Within DFT-HSE06, MgTa2O6 in P42/mnm is found to have a calculated direct band gap of 4.50 eV, a calculated energy gap including spin-orbit interaction of 4.46 eV, a mass density of 7.82 g/cm³ and an E_hull (compound itself excluded from the hull) of -37 meV/atom. In the lab, it shows an optical gap of 4.28 eV (at an unstated temperature, from the absorption edge in transmission, on a single crystal) and a band gap of 4.28 eV (absorption edge in optical transmission).
Se4SiSr2 in Ama2, no. 40 was studied in r2SCAN+rVV10, where its n(Si 3p) per atom summed over filled states equals 2.3, its n(Se 4p) per atom summed over filled states equals 5.0 and its occupied Se 4p band centre relative to the VBM equals -1.69 eV.
Cs2CrBr2Cl2 in Cmce was studied in DFT-HSE06, where its calculated electronic band gap equals 3.2 eV.
Within DFT-r2SCAN, Pd3PtSb in C2/m, no. 12 is found to have an unscreened plasma frequency of 4.51 eV, a root-mean-square Fermi velocity of 5.07 ×10⁵ m/s, a resistivity–mean free path product (ρλ) of 13.5 ×10⁻¹⁶ Ω m², a lowest plasma frequency ωp of 3.41 eV, a maximum plasma energy ħω_p of 4.99 eV and a figure of merit ρλ along the optimal transport axis of 11.5 ×10⁻¹⁶ Ω m².